Measured properties

AgIn5Te8 (P-42m, at 298 K, by electromotive force measurements) | experimental | formation enthalpy -507 kJ/mol
BN (P63/mmc, 298 K) | experimental | formation enthalpy -250 kJ/mol
ZnSb (Pbca, 298 K) | experimental | formation enthalpy -16 kJ/mol
CuAsO5.5H4 (P-1, powder, triclinic pushcharovskite, 298.15 K) | experimental | formation enthalpy -1250 kJ/mol
Si2N2O (Cmc21, powder, 298.15 K) | experimental | formation enthalpy -888 kJ/mol
MnAs (P63/mmc, powder) | experimental | formation enthalpy -57 kJ/mol
GdF3 (Pnma, 298.15 K) | experimental | formation enthalpy -1700 kJ/mol
Dy2O3 (Ia-3, powder, 298 K) | experimental | formation enthalpy -1860 kJ/mol